Calculated properties

r2SCAN+rVV10 shifted to the HSE06 gap gives C12H18MoN4O4 [#9] a refractive index at long wavelengths of 1.73, an electronic permittivity of 3.00, a refractive index at 589 nm of 1.77, a birefringence at long wavelengths of 0.051, a birefringence at 589 nm of 0.055 and a Abbe number of 30.
r2SCAN+U gives BaNi2HfO6 [Pm] an energy of formation of -2.12 eV per atom.
r²SCAN predicts that K2SiTe3O12 [R-3m] has a nearest neighbours (Si–O) of 1.78 Å, a nearest neighbours (Te–O) of 1.86 Å and a nearest neighbours (K–O) of 2.98 Å.
r²SCAN predicts that CaAuGaAl2 [I4mm] has a quadrupole coupling size (Ga) of 7.79 MHz, a highest NQR line (Ga) of 3.89 MHz, a field gradient Vzz (Al) of -0.93 ×10²¹ V/m², a field gradient's asymmetry (Al) of 0.04, a quadrupole coupling size (Al) of 3.31 MHz and a highest NQR line (Al) of 0.994 MHz.
HSE predicts that ordered InAs0.25P0.75 [#8] (using the In4SbP3 cell parameters) has a computed smallest direct gap of 0.813 eV.
r²SCAN predicts that NaTcO2 [#166] has a volume of 10.9 Å³ per atom.
r²SCAN predicts that Sc2(SO4)3 [#167] has a volume of 14.8 Å³ per atom. As measured, it has a volume of 14.46 Å³/atom (diffraction).
r2SCAN with HSE06 band edges gives the point defect O_i in rock-salt SrO (growth conditions giving the lowest defect formation energy) a formation energy with Fermi level in mid gap of 1.66 eV.
r²SCAN gives Ca2PtInO6 [P21/c] a resistivity times mean free path along worst axis of 55.4 ×10⁻¹⁶ Ω m² and a spin polarisation of current of -54 %.
r²SCAN predicts that BiPdIrO6 [P42nm] has a sizes of spin moments (with spin-orbit coupling, Ir) of 0.45 μB and a net spin moment (with spin-orbit coupling) of 1.26 μB per formula unit.
r2SCAN+U and HSE06 gives BiMgMnO6 [P-1] an electronic permittivity of 10.8, an ionic permittivity of 22.1, a refractive index of 3.28, a birefringence of 2.023, a reflectance below the gap of 0.284 and an electronic polarisability of 18.5 Å³ per formula unit.
B3LYP gives wurtzite-stannite Cu2CdGeS4 [Pmn21] (on the r2SCAN structure) a computed band gap of 1.93 eV. When it is measured, the band gap is 2.05 eV (orthorhombic).
r²SCAN predicts that CaCuP2O7 [#14] has a highest phonon frequency of 1212 cm-1, a highest longitudinal phonon frequency at gamma of 1212 cm-1, a mean phonon frequency of 484 cm-1, a Debye temperature of the mean phonon frequency of 929 K, a widest phonon gap of 156 cm-1 and a zero point energy of 90.1 meV/atom.
r²SCAN gives Ca6Ag2N [#14] a nearest neighbours (Ca–N) of 2.41 Å and a nearest neighbours (Ca–Ag) of 3.04 Å.
r²SCAN predicts that BaMg7Zn5 [#44] has a plasma frequency of 4.21 eV, a rms Fermi velocity of 6.43 ×10⁵ m/s, a resistivity times mean free path of 19.3 ×10⁻¹⁶ Ω m², a lowest plasma frequency of 3.57 eV, a highest plasma frequency of 5.21 eV and a resistivity times mean free path along best axis of 13.4 ×10⁻¹⁶ Ω m².
GGA-PBEsol gives NbMoSi4 [#12] (pressure: 4.5 GPa) a lowest optical phonon at the zone centre (negative if imaginary) of 201.6 cm⁻¹.
r²SCAN predicts that Dy2Tl [#59] has an interband ε2 (0.5 eV) of 41, an interband ε2 (0.75 eV) of 33, an interband ε2 (1 eV) of 29, an interband ε2 (1.25 eV) of 28, an interband ε2 (1.5 eV) of 27 and an interband ε2 (2 eV) of 17.
r²SCAN predicts that Ca4Pd3Au [#25] has an interband ε2 (3 eV) of 7.1 and an interband ε2 (5 eV) of 4.4.
r2SCAN+rVV10 shifted to the HSE06 gap gives NaPb2ScCl8 [#10] a refractive index at 589 nm (at 33° from c) of 1.95, a refractive index at 589 nm (at 33° from a) of 1.96 and a refractive index at 589 nm (along b) of 1.96.
PET-OMAD-S (machine-learned potential) gives Zn2GeSiBiSb3 [#1] a lowest optical phonon at the zone centre (negative if imaginary) of 43.84 cm⁻¹.
r²SCAN predicts that Mg3PCl3 [#6] has a volume of 27.3 Å³ per atom.
DFT-LDA predicts that NiAs-type AlP [P63/mmc] (at 2 GPa) has a lowest optical phonon at the zone centre (negative if imaginary) of 199.4 cm⁻¹.
r2SCAN+rVV10 predicts that Rb2GdTmS4 [#164] (remark: 4f levels left out) has an energy above hull of 3 meV/atom, a density of 4.85 g/cm³ and a net moment without the 4f moments of Tm of 0.00 μB per formula unit.
r²SCAN gives Fe8Co2Si [C2/m] a bulk modulus of 181 GPa.